Values from experiment

## EuS (rock salt, Fm-3m, 8 atoms per cell)
Experimental results
unit cell volume: 212.7 Å³, or 26.58 Å³ per atom

## Cd(CN)2 (cubic, P-43m, 10 atoms per cell)
Experimental results
unit cell volume: 252.4 Å³, or 25.24 Å³ per atom

## K2WCl6 (K2PtCl6 type, Fm-3m, Z = 4)
Experimental results
unit cell volume: 964.4 Å³, or 26.79 Å³ per atom

## AgInSe2 (chalcopyrite, I-42d, Z = 4, x-ray diffraction)
Experimental results
unit cell volume: 435.4 Å³, or 27.21 Å³ per atom

## Se (P3121, 3 atoms per cell, 298 K, crystalline)
Experimental results
unit cell volume: 81.49 Å³, or 27.16 Å³ per atom

## BaB2O4 (R3c, hexagonal axes, 126 atoms per cell, 173 K, diffraction)
Experimental results
unit cell volume: 1745 Å³, or 13.85 Å³ per atom

## La (γ, Im-3m, 2 atoms per cell, high-temperature phase, above 1134 K)
Experimental results
unit cell volume: 77.09 Å³, or 38.55 Å³ per atom

## RbHgSbSe3 (P21/c, Z = 4, diffraction)
Experimental results
unit cell volume: 739.1 Å³, or 30.79 Å³ per atom

## PdBiSe (P213, 12 atoms per cell)
Experimental results
unit cell volume: 266.1 Å³, or 22.17 Å³ per atom

## Nb2O7 (Fd-3m, Z = 8, diffraction)
Experimental results
unit cell volume: 1181 Å³, or 16.40 Å³ per atom

## MnSb (NiAs type, P63/mmc, Z = 2)
Experimental results
unit cell volume: 85.53 Å³, or 21.38 Å³ per atom

## LaSe (fcc, Fm-3m, Z = 4)
Experimental results
unit cell volume: 223.3 Å³, or 27.91 Å³ per atom

## YRh2 (MgCu2 type (C15), Fd-3m, 24 atoms per cell)
Experimental results
unit cell volume: 421.5 Å³, or 17.56 Å³ per atom

## Ag2O (cuprite type, Pn-3m, Z = 2, 298 K)
Experimental results
unit cell volume: 106.2 Å³, or 17.70 Å³ per atom

## TbH9C4N2O8 (Pca21, 96 atoms per cell, 290 K, diffraction)
Experimental results
unit cell volume: 925.4 Å³, or 9.64 Å³ per atom

## Pu (ε, bcc, Im-3m, 2 atoms per cell, 763 K)
Experimental results
unit cell volume: 47.87 Å³, or 23.94 Å³ per atom